Computed values

[PBEsol+D3(BJ)] Al4As3P (space group P-43m, #215) (remark: doubtful): ε(0) = 11
[DFT-PBEsol] wurtzite aluminium antimonide (remark: doubtful): ε(0) = 13 [measured: AlSb (zincblende, F-43m): static permittivity = 11]
[DFT-PBEsol] scandium(III) nitride (space group P63mc, #186), cell parameters taken from InN: ε(0) = 15 [measured: ScN (Fm-3m): static permittivity = 29.5 (film, spectroscopic ellipsometry)]
[DFT-r2SCAN] LiBiS2 (space group Fd-3m, #227): ε(0) = 132
[DFT-PBEsol] TiGeN2O (space group Cc, #9): ε(0) = 9
[DFT-PBEsol] hafnium zirconate (space group Cmmm, #65): ε(0) = 30 [measured: Hf0.5Zr0.5O2 (ferroelectric orthorhombic, Pca21): static permittivity = 40 (film, 10 nm, C-V measurement)]
[DFT-r2SCAN] c-boron monoarsenide: ε(0) = 9
[DFT-r2SCAN] CaAlSiH (space group P3m1, #156): ε(0) = 21
[DFT-PBEsol] CaMg2As2 (space group P-3m1, #164), external pressure of 1 GPa: ε(0) = 15
[r²SCAN+rVV10] Na2HfSe3 (space group C2/m): ε(0) = 16
[r²SCAN+rVV10] Y5As2O10(N3) (space group C2/m, #12): ε(0) = 13
[DFT-PBEsol] MgCd2C3N6 (space group C2/m, #12): ε(0) = 11
[DFT-r2SCAN] Be2GeO4 (space group R-3, #148): ε(0) = 6
[DFT-r2SCAN] CaLaInBr6 (space group P-6): ε(0) = 22
[DFT-PBEsol] Sc2InGaO6 (space group R3, #146), uniaxial strain ∥ [1-100]: -1.5%: ε(0) = 17
[DFT-PBE] CaTiO3 (space group P4mm): ε(0) = 21 [measured: CaTiO3 (phase not stated): static permittivity = 170 (ceramic, at 7 GHz)]